Simulation summary

Calculations on Mg2Rh (space group Cmcm) with r²SCAN yield a DOS at the Fermi level of 0.28 per eV per atom.
Calculations on MoCoFe2 (space group P4/mmm) with GGA-PBEsol yield a heat of formation of -0.01 eV per atom.
With PBEsol+DMFT, we obtain for ZnV2O (space group Cmcm) a highest long-lived on-site d-electron moment in the paramagnetic (PM) phase of 0.396 μB, a largest unscreened (instantaneous) d-shell local moment of 1.921 μB and an effective mass enhancement of 1.514.
With optPBE-vdW, we obtain for Ga5IrTi (space group P4/mmm) a density of states N(E) averaged over approximately E_F ± 0.4 eV of 0.509 states/eV per atom.
Calculations on SnFr2O3 (space group Cmcm) with r²SCAN yield an electron mass parallel to the c-axis of 0.28 m_0, an electron effective mass m_e* along the a direction of 0.30 m_0 and an electron effective mass along [010] of 0.33 m_0.
With r2SCAN + spin-orbit coupling, we obtain for electrons in Sr3P3N7 (space group P2/c) a maximum power factor per unit relaxation time (PF/τ) at 300 K of 13 ×10¹⁰ W/(m K² s), a maximum power factor per unit relaxation time (PF/τ) at 600 K of 21 ×10¹⁰ W/(m K² s) and a maximum power factor per unit relaxation time (PF/τ) at 900 K of 25 ×10¹⁰ W/(m K² s).
With r²SCAN, we obtain for ordered Sn0.75Ge0.25S (space group Pm) a bandgap (r2SCAN, SOC not included) of 0.95 eV. Experiment gives Sn0.75Ge0.25S (Pnma) a band gap of 1.27 eV (nanostructure, diffuse reflectance).
With HSE06, we obtain for demicheleite-(Cl) (BiSCl) a high-frequency dielectric constant of 6.47, a refractive index (RI) of 2.54, a birefringence magnitude of 0.458, a sub-gap reflectivity R of 0.190 and a high-frequency polarizability α_∞ of 11.9 Å³ per formula unit.
Calculations on the nitrogen self-interstitial in 3R beta-CuSCN (in equilibrium with the host's decomposition products) with r2SCAN with HSE06 band edges yield a formation energy at the VBM for charge state +1 of 2.96 eV, a formation energy at the VBM for charge state -2 of 6.02 eV and a formation energy at the VBM for charge state -3 of 8.33 eV.
With EV93, we obtain for FeNi5 (space group P4/mmm) (+3% biaxial strain in the (001) plane) a magnetic moment per atom of 0.98 μB/atom.
With r²SCAN, we obtain for Sc3Ga2 (space group P4/mbm) an ω_p of 2.33 eV, an rms electron group velocity at E_F of 2.59 ×10⁵ m/s, an electrical resistivity times electron MFP of 24.7 ×10⁻¹⁶ Ω m², a minimum unscreened plasma frequency of 1.85 eV, a highest plasma frequency ω_p in any direction of 3.08 eV and a resistivity scaling figure of merit ρλ for the best axis of 14.0 ×10⁻¹⁶ Ω m².
With r²SCAN, we obtain for ZnIrSc4 (space group F-43m) a 3d-projected local density of states at the Fermi level per eV per scandium atom of 1.03, a 5d-projected local density of states at the Fermi level per eV per iridium atom of 0.13 and a 3d-projected local density of states at the Fermi level per eV per zinc atom of 0.016.
Calculations on α-Bi2Mg3 (space group P-3m1) with vdW-DF-cx yield an average volume per atom of 27.9 A^3/atom.
Calculations on Pd3Sc2Y (space group P4/mmm) with r2SCAN+rVV10 yield a density of states N(E) averaged over approximately E_F ± 0.2 eV of 0.586 states/eV per atom.
With r2SCAN+rVV10 with HSE06 band edges, we obtain for phosphorus substituting for sulfur in DyKS2 (space group R-3m) a ZPL energy for electron capture by the 0 charge state of 1.93 eV, a relaxation energy for electron capture in charge state 0 of 0.52 eV, an average vibrational quantum for electron capture by a centre of charge 0 of 24 meV, a lower-bound Huang-Rhys factor for capture of an electron by the defect with charge 0 of 21.5, a classical electron capture barrier for charge state 0 of 0.96 eV and an emission peak energy for radiative electron capture in charge state 0 of 1.41 eV.
Calculations on MnTi5 (space group P4/mmm) with r²SCAN yield a CIELAB lightness L* of 77, an a* value of -1, a b* (CIELAB color) of -3 and a C*_ab of 3.